Simulation summary

Calculations on La3AgIn2 (P4/mmm) with r²SCAN yield a lightness (L*) of 81, an a* coordinate in CIELAB color space of 0.00, a CIELAB b* of 5 and a C* (CIELAB color) of 5.
With r2SCAN+rVV10, we obtain for BaSr2As2 (P-3m1) a bulk modulus of 33 GPa.
With PBEsol, we obtain for Hf5TiSi6 (C2) a computed energy band gap of 0.00 eV.
With r2SCAN+rVV10, we obtain for SiAs4Te7 (P-3m1) a 5s orbital population per Te atom (occupied states) of 1.9, a VBM-referenced center of mass of the occupied Te 5s partial DOS of -11.51 eV, a 5p orbital population per Te atom (occupied states) of 4.1 and a VBM-referenced center of mass of the occupied Te 5p partial DOS of -3.18 eV.
Calculations on Cu2ZnAl2 (Pmmn) with r²SCAN yield a modulus of rigidity (G) of 61.2 GPa, an E of 156 GPa, a Poisson's ratio σ of 0.27, a crystal density of 5.69 g/cm³, a bulk modulus (K) of 114 GPa and a universal anisotropy index A^U of 0.71.
Calculations on Ba4SrCa5 (P4/mmm) with r²SCAN yield a computed energy band gap of 0.00 eV.
With BEEF-vdW, we obtain for 1T-VSe2 (P-3m1) (+4.5% shear strain between [1-100] and [11-20]) a lowest q = 0 optical phonon frequency ν_opt (minus sign if imaginary) of 133.4 cm^-1.
Calculations on CaMg4Si2 (P4_2/mnm) with r²SCAN yield an electronic density of states at the Fermi level N(E_F) of 0.31 per eV per atom.
With r²SCAN, we obtain for Ir4Ge5(100) surface (P-4c2) (terminated by Ge over Ge and Ge) a work function Φ of 4.85 eV.
Calculations on PdAl2Cl8 (P2_1/c) with r2SCAN+rVV10 shifted to the HSE06 gap yield a long-wavelength index of refraction of 1.74, an electronic contribution to the dielectric constant of 3.04, a RI at 589 nm of 1.78, a long-wavelength Δn of 0.112, a birefringence value (Δn) at λ = 589 nm of 0.133 and an Abbe's number of 23.
With r²SCAN, we obtain for a neutral nitrogen vacancy defect in Ca6GaN5 (P6_3/mcm) (6g position, fractional coordinates 0.7, 0, 0.25, N-rich chemical potential) an E_f of 1.67 eV.
Calculations on antisite lutetium on the calcium sublattice in CaLu2O4 (Pnma) with HSE06 yield a (+/0) thermodynamic transition level above the valence band edge of 5.04 eV, a donor ionization energy (+/0) of 0.31 eV, an acceptor ionization energy (0/-) of 5.21 eV and a (0/-) thermodynamic transition level below the conduction band edge of 0.14 eV.
Calculations on CaYAuTe3 (Pnma) with r2SCAN+rVV10 yield an energy above the ground-state hull of 28 meV atom⁻¹, an atomisation energy per atom of 4.31 eV/atom, a crystal density of 6.74 g/cm³ and a DFT+SOC formation energy of -1.320 eV/atom.
Calculations on electrons in hexagonal-diamond Ge (P63/mmc) with HSE06 + spin-orbit coupling yield a maximum power factor divided by relaxation time at 600 K with a Seebeck coefficient magnitude of at least 100 μV/K of 74 ×10¹⁰ W/(m K² s).
With HSE06, we obtain for the nitrogen–nitrogen complex (N_{Si}–N_{i}) in Si an E_bind for (N_{Si}–N_{i})^{0} formed from N_{Si}^{0} + N_{i}^{0} (energy cost of separating the pair) of 2.30 eV.
With r2SCAN+rVV10, we obtain for C10H10O5Pb (P-1) a modulus of rigidity (G) of 9.4 GPa, an E of 23.9 GPa, a Poisson's ratio σ of 0.28, a crystal density of 2.78 g/cm³, a bulk modulus (K) of 14.9 GPa and a universal anisotropy index A^U of 2.2.
With r2SCAN+rVV10 with HSE06 band edges, we obtain for Ni on Mo's site in MoSeS (P-3m1) (in the growth that favours it most) (remark: further charges may be stable) an E_form at the VBM (q = -4) of 7.21 eV.
Calculations on YNi4Sn2 (I4/mcm) with r²SCAN yield a principal component of the electric field gradient at the yttrium site of 12.1 ×10²¹ V/m², an Y quadrupolar asymmetry parameter η_Q of 0.00, a principal component of the electric field gradient at the nickel site of -1.92 ×10²¹ V/m², a Ni quadrupolar asymmetry parameter η_Q of 0.10, an unsigned quadrupole coupling constant (QCC) of Ni of 7.51 MHz and a highest Ni NQR frequency of 3.76 MHz.
Calculations on the sulfur–fluorine complex (S_{N}–F_{i}) in GaN with HSE06 (remark: the host may rearrange around S_N–F_i(+2); shallow levels aren't counted) yield a highest stable charge state q_max of 2 e.
Calculations on Ba4SrBr10 (I4/m) with r2SCAN+rVV10 yield an average QTAIM charge of Ba of 1.58 e, an average QTAIM charge of Sr of 1.63 e and an average QTAIM charge of Br of -0.80 e.
When Au (Fm-3m) is measured, the longitudinal speed of sound is 3240 m/s, or 3.24 km/s (293 K, hard drawn), the transverse speed of sound is 1.2 km/s (approximate) and the Debye temperature is 165 K (compiled low-temperature limit). With MACE-MPA-0 (machine-learned potential), we obtain for Au (Fm-3m) a polycrystalline P-wave velocity of 2.985 km/s, a polycrystalline transverse sound velocity of 1.038 km/s and an elastic Debye temperature θ_D of 133.8 K.
With r²SCAN, we obtain for Na2PbPuF8 (Pmmm) an electron effective mass along a of 4.8 mₑ.
Calculations on Ga3AlP2N2 (Pm) with TM yield a ΔH_f of -0.44 eV/atom.
With r²SCAN, we obtain for Co8MnS8 (Fm-3m) a 3d orbital population per Co atom (occupied states) of 7.8, a cobalt 3d band centre (filled states only, Fermi level at zero) of -2.16 eV, a 3d orbital population per Mn atom (occupied states) of 5.4, a manganese 3d band centre (filled states only, Fermi level at zero) of -3.42 eV, a 3p orbital population per S atom (occupied states) of 4.6 and a sulfur 3p band centre (filled states only, Fermi level at zero) of -5.36 eV.